DFT results

1. Cd2MgS2Te (space group P3m1, #156), under an applied pressure of 3 GPa: DFT (r2SCAN) (remark: without LO-TO splitting) highest zone-center phonon 318 cm-1
2. hexagonal close-packed aluminum, (10-11) slab, Al-terminated, with Al beneath: DFT (r2SCAN) tensile surface stress averaged over directions 2.1 N/m
3. Ba2RhO4 (space group I41/acd): DFT (r2SCAN) volume 15.3 Å³/atom
4. InSnO4 (space group I-4m2, #119), -3.6% (110) biaxial strain: DFT (PBEsol) volume 14.1 Å³/atom
5. Al5InP2As4 (space group P3m1), -1% uniaxial strain along [1-100]: evGW@r²SCAN calculated band gap 1.24 eV
6. InPt (space group C2/m, #12), calculated at 300 K: DFT (r2SCAN) (remark: metallic, and in good metals electrons carry most of the heat; the lattice part leaves out scattering by electrons, so may be too high) lattice thermal conductivity (a) 1.3 W/(m K), lattice thermal conductivity (b) 1.6 W/(m K), lattice thermal conductivity (c) 1.2 W/(m K)
7. TlInCl2 (space group P4/mmm): r²SCAN+rVV10 magnetic moment 0.00 μB/atom
8. Lu2S3 (space group Pnma): r²SCAN+rVV10 bulk modulus 91 GPa
9. Sn3Se4 (space group R-3m, #166): optB86b-vdW density 5.98 g/cm³, energy above competing phases 12 meV/atom, states at Fermi level 0.48 per eV per atom
10. Cr(110) on BeAl2O4(100) (olivine structure): r²SCAN+rVV10 with HSE06 band edges electron barrier 4.32 eV
11. LaAlNpO6 (space group P-31c): DFT (r2SCAN) magnetic moment 0.11 μB/atom
12. stannite copper zinc germanium sulfide, Cr-for-Cu substitution (CrCu), 1 out of 10: DD-r²SCANH (remark: doubtful) calculated widest gap near the Fermi level 0.954 eV [lab value: undoped Cu2ZnGeS4 (stannite, I-42m): band gap 2.25 eV (300 K, direct)]
13. R-3m Bi2Se3(0001)/R-3m Bi2Te2Se(0001) interface: r²SCAN+rVV10 work of separation 0.308 J/m², shortest distance across 3.72 Å
14. Sn2YLa (space group Amm2, #38): DFT (r2SCAN) formation energy -0.87 eV/atom
15. CuLuAs2 (space group P4/nmm, #129), Co-for-Cu substitution (CoCu), 1 out of 8: vdW-DF-cx (remark: doubtful: it includes the strain energy of another functional's geometry) substitution energy 0.59 eV
16. β-germanium nitride, n-type conduction: HSE06 + SOC highest power factor over relaxation time (300 K) 2.1 ×10¹⁰ W/(m K² s), highest power factor over relaxation time (600 K) 5.9 ×10¹⁰ W/(m K² s), highest power factor over relaxation time (900 K) 11 ×10¹⁰ W/(m K² s)
17. KAuI2 (space group C2/m), on the lattice of TlAuI2: DFT (r2SCAN) lowest optical phonon at the zone centre (negative if imaginary) 41.19 cm⁻¹, mean electronic relative permittivity 3.474, long-wavelength refractive index (mean over directions) 1.864
18. AlPd2Ta (space group P4/mmm, #123): hybrid DFT (HSE06) elastic constant C13 168.8 GPa, elastic constant C33 259.9 GPa, elastic constant C44 117.3 GPa, Poisson's ratio (Hill average) 0.327, longitudinal speed of sound in a polycrystal 5.053 km/s, transverse speed of sound in a polycrystal 2.560 km/s
19. MnRbF4 (space group P21/c, #14): r²SCAN+U effective density of valence states at 300 K 2.1e+20 per cm³, distance to the next valence band of its spin 0.43 eV, distance to the valence top of the other spin 2.31 eV
20. Sn2FeMgO6 (space group P1, #1): r²SCAN+U formation energy -2.06 eV/atom
21. PbMn3C4O12 (space group R32, #155): r²SCAN+U energy above hull 16 meV/atom, density 4.42 g/cm³, formation energy with spin-orbit coupling -1.753 eV/atom
22. ordered CaTe0.125S0.875 (space group Fm-3m, #225): DD-r²SCANH with spin-orbit coupling calculated band gap 3.61 eV
23. TiSn4S4Se6 (space group P3m1, #156), +1.5% (0001) biaxial strain: r²SCAN+D3(BJ) lattice constant a 3.769 Å, lattice constant c 30.04 Å, density 5.054 g/cm³, mean distance to the nearest neighbour 2.625 Å, shortest distance from Sn to its first shell of neighbours 2.604 Å, longest distance from Sn to its first shell of neighbours 2.696 Å
24. Cs2LaGdO4 (space group P-3m1): DFT (r2SCAN) quadrupole coupling size (La) 81.7 MHz, highest NQR line (La) 17.5 MHz, field gradient Vzz (Gd) 24.5 ×10²¹ V/m², field gradient's asymmetry (Gd) 0.00, quadrupole coupling size (Gd) 754 MHz, highest NQR line (Gd) 377 MHz
25. ordered GeSe0.875S0.125 (space group P-1, #2): r²SCAN+rVV10 field gradient Vzz (S) -6.70 ×10²¹ V/m², field gradient's asymmetry (S) 0.03, quadrupole coupling size (S) 11.2 MHz, highest NQR line (S) 5.62 MHz
26. ordered Hg0.25Zn0.75Te (space group Pmn21, #31), Te-on-Hg antisite (TeHg): r²SCAN+rVV10 with HSE06 band edges (remark: further charges may be stable) transition level above valence band (+2/+1) 0.03 eV, transition level below conduction band (+2/+1) 1.62 eV, transition level above valence band (+1/0) 0.23 eV, transition level below conduction band (+1/0) 1.42 eV, transition level above valence band (0/-2) 1.17 eV, transition level below conduction band (0/-2) 0.48 eV
27. RuLiRb2F6 (space group Fm-3m, #225): r²SCAN shifted to the HSE06 gap refractive index at long wavelengths 1.57, electronic permittivity 2.45, refractive index at 589 nm 1.58, onset of direct absorption at 1 per μm 4.07 eV, calculated onset above band gap 1.41 eV, onset of direct absorption at 10 per μm 7.09 eV
28. Ag8Ca3 (space group C2/m, #12): DFT (r2SCAN) mean Bader basin volume (Ca) 14.4 Å³, mean Bader basin volume (Ag) 25.0 Å³
29. NbRuSr2O6 (space group I4/m, #87): DFT (r2SCAN) largest atomic moment 0.63 μB, magnetisation 0.09 T, size of the spin polarisation at Fermi level 100 %, lead of parallel spins over the best other order 40 meV per magnetic atom
30. Sr2Rh4ZnAs3 (space group P-4m2): DFT (r2SCAN) colour CIELAB (L*) 78, colour CIELAB (a*) -3, colour CIELAB (b*) 4, colour CIELAB (C*) 5
31. AgZn (space group I41/amd, #141): HSE12s volume 16.3 Å³/atom [lab value: AgZn (Pm-3m): volume 15.72 Å³/atom (diffraction)]
32. CaSr2Sb2 (space group P-3m1): PET-OMAD-S (machine-learned potential) formation energy -1.00 eV/atom